Simulation summary

titanium diantimonide (101) (I4/mcm), slab thickness = 4.3 Å / DFT (LDA) / density of states within about 0.2 eV of the Fermi level: 0.982 states/eV per atom
Zr2Mn4ZnN2 (I4mm) / r2SCAN+rVV10 / largest atomic moment: 3.65 μB / magnetisation: 0.00 T / size of the spin polarisation at Fermi level: 0.0 %
potassium mercury phosphide K4HgP2 (R-3m) / DFT (PBEsol) / computed band gap: 1.0 eV
GaAlB3N5 (R3m), (11-20) in-plane biaxial strain of +0.75% / DFT (PBEsol) / lattice constant c: 34.83 Å / density: 4.179 g/cm³ / mean distance to the nearest neighbour: 1.630 Å / shortest distance from Ga to its first shell of neighbours: 1.835 Å / longest distance from Ga to its first shell of neighbours: 1.905 Å / strain normal to the (11-20) plane: -0.403 %
bismuth indium telluride BiInTe3 (R3m) / hybrid DFT (HSE06) / computed least direct gap: 1.69 eV
PtGeSe (Pmn21), temperature: 300 / Boltzmann equation in PET-MAD, on a structure that the potential relaxed and DFT didn't / share of the lattice thermal conductivity that is tunnelling between modes at 300 K by the Boltzmann equation in a learned potential: 0.0 % / share of the heat-carrying phonons' scattering that is by four-phonon collisions at 300 K by the Boltzmann equation in a learned potential: 3 % / free path beyond which half of the heat is carried at 300 K by the Boltzmann equation in a learned potential: 109.8 nm
PbAs2O6 (P-31m), lattice parameters set to PbSb2O6 values / DFT (PBEsol) / lowest optical phonon at the zone centre (negative if imaginary): 42.23 cm⁻¹
Lu-Hf-Nb-In compound LuHf2Nb3In2 (P4/mmm) / DFT (LDA) / net moment: 0.0 μB/atom
Na2ZrTeO6 (P21/c) / DFT (r2SCAN) / mean electron mass: 0.55 m_e
MoSi4C5 (R3m) / DFT (r2SCAN) (remark: doubtful: the average over energy may be far from the value at the Fermi level itself, and can even change the other way) / density of states within about 0.4 eV of the Fermi level: 0.174 states/eV per atom
Cu (Fm-3m) / GFN1-xTB (tight binding) / volume: 14 Å³/atom; vs observed: volume 11.81 Å³/atom (diffraction)
barium nitride BaN (C2/m) / DFT (r2SCAN) / density: 4.08 g/cm³ / cohesive energy: 4.01 eV/atom / states at Fermi level: 0.71 per eV per atom
YH2Br (P21/m) / r2SCAN+rVV10 / computed band gap: 3.0 eV
Ti-Mo compound TiMo (Pm-3m) / DFT (PBEsol) / density: 7.824 g/cm³ / mean distance to the nearest neighbour: 2.707 Å / lattice constant a: 3.125 Å / mean distance from the Mo site to its 8 nearest neighbours: 2.707 Å
TiCuAl (I4mm) / DFT (PBE) / energy of formation: -0.3 eV/atom
NiAs-type titanium monosulfide, neutral S interstitial (S_{i}), 36-site supercell / DFT (PBEsol) / density of states within about 0.4 eV of the Fermi level: 0.592 states/eV per atom
V3Fe2Si3N (P63/mcm) / DFT (PBEsol) / density: 6.15 g/cm³ / states at Fermi level: 0.71 per eV per atom
strontium molybdenum selenide SrMoSe4 (I41/a) / HSE06@PBE / computed band gap: 1.2 eV
Al (Fm-3m), +1.5% biaxial strain in the (001) plane, other dimensions held / PBE+D4 / resistivity times mean free path, ρλ (in the basal plane): 4.959 10⁻¹⁶ Ω m² / resistivity times mean free path, ρλ (along c): 5.154 10⁻¹⁶ Ω m²
HgICl (Pmc21) / r2SCAN+D4 / lowest optical vibration at Γ: 11 cm⁻¹ / highest vibration at Γ, with the longitudinal shift: 261 cm⁻¹
magnesium cadmium telluride MgCd2Te3 (P3m1) / PW91 / energy of formation: -0.5 eV/atom
zirconium tantalum carbide ZrTa2C3 (I4/mmm) / DFT (LDA) / density of states within about 0.2 eV of the Fermi level: 0.299 states/eV per atom
Al3N2P (P3m1) / DFT (PBEsol) / computed band gap: 0.0 eV
Ba3Co(CN)3 (P63/m) / DFT (r2SCAN) / volume: 21 Å³/atom